Simulation summary

With r2SCAN+rVV10, we obtain for C4H3CuI2N2 (space group P2_1/c, monoclinic) a V/N of 15.6 Å^3/atom. When it is measured, the volume is 16.12 Å³/atom (293 K, diffraction).

Calculations on Rh3In2Se2 (space group R-3m, rhombohedral) with r²SCAN yield a dNN(Rh–Se) of 2.39 angstrom and a dNN(Rh–In) of 2.84 angstrom.

Calculations on In (101) on top of Al2SiO5 (001) (andalusite structure) with r2SCAN+rVV10 yield an equilibrium interface separation deq of 1.94 angstrom.

With r²SCAN, we obtain for ScCd3 (space group P63/mmc) a formation energy from the elements of -0.24 eV atom⁻¹.